formula & symmetry & system & method & share of the lattice thermal conductivity that is tunnelling between modes at 300 K by the Boltzmann equation in a learned potential [%] & share of the heat-carrying phonons' scattering that is by four-phonon collisions at 300 K by the Boltzmann equation in a learned potential [%] & free path beyond which half of the heat is carried at 300 K by the Boltzmann equation in a learned potential [nm] & lattice thermal conductivity along a at 300 K by the Boltzmann equation in a learned potential [W/(m K)] & lattice thermal conductivity along b at 300 K by the Boltzmann equation in a learned potential [W/(m K)] & lattice thermal conductivity along c at 300 K by the Boltzmann equation in a learned potential [W/(m K)] & measured \\
\hline
rhombohedral LaAlO3 & R-3c & temperature: 300 & Boltzmann equation in PET-MAD, on a structure that the potential relaxed and DFT didn't & 6.87 & 6.3 & 5.1 & 11.29 & 11.29 & 12.92 & thermal conductivity = 0.32 W/(cm K) (single crystal, substrate at superconducting YBCO bolometer operating temperature), thermal conductivity = 11.5 W/(m K) (295 K, dc heated bar) \\